Computed values

r2SCAN run on C17H17ClO4 [P-1] finished: r2SCAN gap without the coupling = 2.57 eV
PET-OMAD-S (machine-learned potential) run on Au3Cu2Zr3 [P-62m] finished: lowest optical phonon at the zone centre (negative if imaginary) = 73.93 cm⁻¹
r2SCAN run on Ga3AlN4 [P-43m] finished: elastic constant (C11) = 290 GPa, elastic constant (C12) = 155 GPa, elastic constant (C44) = 168 GPa
r2SCAN run on quaternary Heusler MnCoNiSn [F-43m], +1% biaxial strain in the (001) plane, other dimensions held finished: net moment = 1.50 μB per atom [experiment: unstrained MnCoNiSn (F-43m): saturation moment per atom 1.2 μB (5 K, magnetisation isotherm to 50 kOe)]
r2SCAN+U run on Ca2CrO6W(010) surface [P21/c], on: anion finished: adsorption energy of H on an anion = 0.06 eV
r2SCAN+rVV10 run on La6Co2Rh [P-31m] finished: computed layer band gap = 0.00 eV
r2SCAN run on Cd2Pr [P6/mmm] finished: absorption of a small sphere in water (400 to 700 nm) = 17 μm²/μm³, absorption of a small sphere in water (700 to 1350 nm) = 5.9 μm²/μm³
r2SCAN run on HfIr6Mg5 [Cmmm] finished: mean Bader basin volume (Mg) = 4.8 Å³, mean Bader basin volume (Hf) = 11.5 Å³, mean Bader basin volume (Ir) = 24.4 Å³
r2SCAN run on EuCu5In [R-3m] finished: shear modulus = 38.4 GPa, Young's modulus = 102 GPa, Poisson ratio = 0.33, density = 8.76 g/cm³, hydrostatic bulk modulus = 97.0 GPa, universal anisotropy index = 0.23
r2SCAN+rVV10 shifted to the HSE06 gap run on PaRb2Se6U2 [C2/m] finished: computed onset above band gap = 0.00 eV, onset of direct absorption at 10 per μm = 1.13 eV, direct absorption at 589 nm = 7.8 per μm, efficiency of an ideal solar cell 0.5 μm thick by direct absorption = 31.0 %
PBEsol run on AgCl6CoCs2 [P-3m1] finished: elastic constant C13 = -0.19 GPa, elastic constant C33 = 27.77 GPa, elastic constant C44 = 1.95 GPa, Poisson's ratio (Hill average) = 0.274
HSE06 run on O12TeY6 [R-3], yttrium vacancy (remark: further charges may be stable) finished: transition level above valence band (+1/0) = 1.61 eV, transition level below conduction band (+1/0) = 3.14 eV, transition level above valence band (0/-1) = 1.70 eV, transition level below conduction band (0/-1) = 3.04 eV, transition level above valence band (-1/-3) = 1.92 eV, transition level below conduction band (-1/-3) = 2.83 eV